First-principles data

LaSeO₃Cl [Pnma] was studied in r²SCAN, where its ⟨V_Bader⟩(La) equals 19.3 Å³, its ⟨V_Bader⟩(Se) equals 17.4 Å³, its ⟨V_Bader⟩(Cl) equals 36.9 Å³ and its ⟨V_Bader⟩(O) equals 17.6 Å³.

Within r²SCAN, WMnNi6 [P4/mmm] is found to have a logarithmic volume derivative of the magnetic moment of 0.46 and a bulk modulus under hydrostatic loading of 220 GPa.

Within r2SCAN+rVV10, amorphous Ge–As–Sb–Te (30 at.% Ge, 12 at.% As, 13 at.% Sb and 45 at.% Te) (remark: a learned potential made the glass; this method failed its lab check; its conductivities tend to be low) is found to have a κAF at room temperature of 0.153 W/mK and a thermal diffusivity α at room temperature of 0.119 mm²/s.

V12Cu3Ni [I4/mmm] was studied in r²SCAN, where its mass density equals 7.027 g/cm3, its average distance from each atom to its closest neighbor equals 2.470 Å, its length of lattice vector a equals 4.953 Å, its c equals 16.58 Å and its mean bond length between the V site and its 12 nearest neighbours equals 2.650 Å.

Within r2SCAN shifted to the HSE06 gap, Na4Sn2Si3O12 [R-3c] is found to have a zero-frequency electronic refractive index of 1.62, an electronic contribution to the dielectric constant of 2.64, an index of refraction at 589 nm of 1.64, a Δn(λ → ∞) of 0.014, a Δn(589 nm) of 0.015 and an Abbe no. of 60.

ordered Hf₀.₅Ti₀.₅Mo₇ [Cmmm] was studied in r²SCAN, where its reflectance (λ = 450 nm) equals 58 %, its reflectance (λ = 550 nm) equals 60 %, its reflectance (λ = 633 nm) equals 62 % and its reflectance (λ = 650 nm) equals 62 %.

Within r²SCAN, CoPrC₂ [Cc] is found to have a n(Pr 5d) per atom summed over filled states of 2.0, an occupied Pr 5d band center relative to the Fermi level of -3.56 eV, a n(Co 3d) per atom summed over filled states of 7.8, an occupied Co 3d band center relative to the Fermi level of -1.69 eV, a n(C 2p) per atom summed over filled states of 3.2 and an occupied C 2p band center relative to the Fermi level of -5.00 eV.

Within r²SCAN, VMg₂Y₃S₈ [R3̄m] (T = 600 K) is found to have a frequency at which the normalised accumulated lattice thermal conductivity for 100 nm crystallites reaches 50% of 54 cm-1 and a frequency at which the normalised accumulated lattice thermal conductivity for 100 nm crystallites reaches 90% of 133 cm-1.

Mg₃TeSe₂ [Cc] was studied in r2SCAN+rVV10, where its elastic shear modulus equals 15.7 GPa, its elastic modulus (E) equals 42.3 GPa, its ν equals 0.35, its mass density equals 3.51 g/cm3, its bulk modulus under hydrostatic loading equals 46.2 GPa and its Ranganathan–Ostoja-Starzewski anisotropy index equals 1.2.

Within HSE03, WC-type MoP (under biaxial strain of +3% in the (112̄0) plane) (remark: without LO-TO splitting) is found to have a highest-frequency Γ mode without LO–TO splitting of 396 cm-1. Experimentally, unstrained MoP (P-6m2) has a highest zone-centre phonon of 409 cm⁻¹ (single crystal, Raman at room temperature).

Mg on Ca's site in anhydrite (CaSO4) [Cmcm] was studied in r2SCAN with HSE06 band edges, where its 300 K emission peak width (FWHM) for capture of a CBM electron by the +1 charge state equals 0.81 eV.

C₁₂H₁₅ClFN [P2₁] was studied in r2SCAN+rVV10, where its electron density-of-states effective mass equals 3.4 m_0, its conduction band effective density of states Nc at room temperature equals 1.6e+20 cm⁻³, its energy separation between the two lowest conduction bands equals 0.26 eV, its valence-band hole effective mass equals 5.8 m_0, its valence band DOS mass equals 5.0 m_0 and its valence-band effective DOS at room temperature equals 2.8e+20 cm⁻³.

Within r²SCAN, Ni3VTe4 [P-43m] is found to have a reflectance (λ = 450 nm) of 42 %, a reflectance (λ = 550 nm) of 36 %, a reflectance (λ = 633 nm) of 49 % and a reflectance (λ = 650 nm) of 49 %.

Tl2HfBr2Cl4 [C2/m] was studied in HSE, where its calculated lowest direct bandgap equals 4.66 eV, its calculated band gap with SOC equals 4.38 eV and its calculated lowest direct energy gap with spin–orbit effects equals 4.48 eV.

C4H20MnN2O10S2 [P-1] was studied in r2SCAN+U+rVV10, where its largest spin magnetic moment in an atom-centered sphere equals 4.29 μB.

Pd₂₁Ge₈ [I4₁/a] was studied in r²SCAN, where its square root of the per-axis mean-square displacement (MSD) of Pd at 0 K equals 0.040 Å and its square root of the per-axis mean-square displacement (MSD) of Ge at 0 K equals 0.042 Å.

Within r²SCAN, Sn₃Si₅GeC₃ [Cm] (under biaxial strain of -3% in the (001) plane) is found to have a strain energy of 27.62 meV atom⁻¹ and a mean in-plane stress σ∥ (positive = tensile) of -8.486 GPa.

Within r2SCAN+rVV10, CdBa₂Te₂F₂ [P4̄m2] is found to have a formation energy from the elements of -2.59 eV per atom.

Zn₄CdS₂Te₃ [R3m] ((101̄0) plane strained biaxially by +1.6%, remaining dimensions unchanged) was studied in r²SCAN, where its lowest Γ-point phonon frequency excluding acoustic modes (imaginary reported as negative) equals 29.52 cm-1.

Within HSE06 + SOC, holes in TlIO4 [I41/a] is found to have a thermopower at room temperature for a doping level of 1e+18 cm⁻³ of 754 μV K⁻¹, a thermopower at room temperature for a doping level of 1e+19 cm⁻³ of 556 μV K⁻¹, a thermopower at room temperature for a doping level of 1e+20 cm⁻³ of 357 μV K⁻¹ and a thermopower at room temperature for a doping level of 1e+21 cm⁻³ of 154 μV K⁻¹.

AlCu₂BS₄(101) surface [I4̄] (S termination above B, S and Al, from the bulk band edges) was studied in HSE, where its surface ionization energy equals 6.37 eV.

Within HSE, MgBi₂O₄ [C2/m] is found to have a calculated lowest direct bandgap of 3.74 eV, a calculated band gap with SOC of 3.15 eV and a calculated lowest direct energy gap with spin–orbit effects of 3.66 eV.

Zn₂CdMgO₄(102) surface [I4̄2m] (O termination above MgCdZn₂O₂, from the bulk band edges) was studied in r²SCAN, where its surface electron affinity equals 4.57 eV.

a Ti₀.₉B₀.₁O₁.₁₉N₀.₅₁ gate dielectric on 4H-SiC was studied in dielectric-dependent PBE0 (remark: a learned potential made the glass), where its calculated energy gap of the insulator equals 3.294 eV.

MnFeAl2 [Cmmm] was studied in r²SCAN, where its single-crystal elastic constant C44 equals 113 GPa, its single-crystal elastic constant C55 equals 41.6 GPa and its single-crystal elastic constant C66 equals 113 GPa.

La4IrGa12 [Im-3m] was studied in r²SCAN, where its interband ε2 at 3 eV equals 14 and its interband ε2 at 5 eV equals 9.3.

Pb₄As₂S₆ICl [Pmn2₁] was studied in r2SCAN+rVV10, where its energy offset between the first and second valence bands equals 0.13 eV.

ZrW₂S₅Te [P3m1] was studied in rVV10, where its volume per atom equals 21.1 Å^3/atom.

HfW2AlN4 [P3m1] was studied in LDA, where its volume per atom equals 11.8 Å^3/atom.

Co₄YBaP₄ [P4/mmm] was studied in r²SCAN, where its K0 equals 105 GPa.

Within r²SCAN, Cm₂(CN₂)NCl [Cmmm] is found to have a net magnetic moment of 0.00 μB per formula unit.

Al₇TlP₈S₃₂(100) surface [I4̄] was studied in r2SCAN+rVV10, where its depth of the valence band maximum below the vacuum level in semilocal DFT equals 6.98 eV and its CBM depth below vacuum (semi-local functional) equals 4.65 eV.